Sr3Cu2O4Cl2 (space group I4/mmm); r2SCAN meta-GGA; electron mass (in the ab plane): 0.64 m_e
K2(AsF6)F2 (space group No. 12); r2SCAN meta-GGA; magnetisation: 0.062 T
SrCaCu (space group No. 12); r2SCAN meta-GGA; colour CIELAB (L*): 85; colour CIELAB (a*): -1; colour CIELAB (b*): 12; colour CIELAB (C*): 12
SrCa2V2O8 (space group R-3), (01-12) surface, ending in O over Ca, from the bulk band edges; r2SCAN meta-GGA; surface electron affinity: 2.80 eV
β-gallium oxide, interstitial gallium neighboring indium at the gallium position; HSE06 hybrid DFT (remark: shallow levels aren't counted); highest stable charge: 3 e; lowest stable charge: 1 e
Ag2FeSnS4 (space group No. 42), -1% biaxial strain in the (001) plane; SevenNet-0 (machine-learned potential); volume: 22.9 Å³ per atom; vs experiment: unstrained Ag2FeSnS4 (I-42m): volume = 22.57 Å³/atom (diffraction)
molybdenum disulfide (space group No. 194); r2SCAN+rVV10; energy above hull: 24 meV/atom; cohesive energy: 5.02 eV/atom; density: 4.50 g/cm³; vs experiment: cohesive energy = 5.13 eV per atom (heats of formation), density = 5.06 g/cm³ (hexagonal, molybdenite, 288 K)
cadmium bromide, isolated sheet, +2% uniaxial strain in its plane, at right angles to a shortest lattice vector, other dimensions held; BLYP; electron affinity: 4.35 eV
tetragonal copper manganese arsenide; r2SCAN meta-GGA; mean on site force constant (Mn): 71 N/m; mean on site force constant (Cu): 63 N/m; mean on site force constant (As): 129 N/m
Pna2_1 zinc silicon nitride (010) on Pca2_1 zirconia(100); r2SCAN+rVV10; work of separation: 3.31 J/m²; shortest distance across: 1.65 Å; interface dipole: 0.0902 eV
Hf2FeIr3 (space group No. 65), +1.5% uniaxial strain along [001], other dimensions held; N12; computed band gap: 0.00 eV
Al2Ga2N3As (space group No. 156); HSE06 hybrid DFT; density of states within about 0.2 eV of the Fermi level: 0.046 states/eV per atom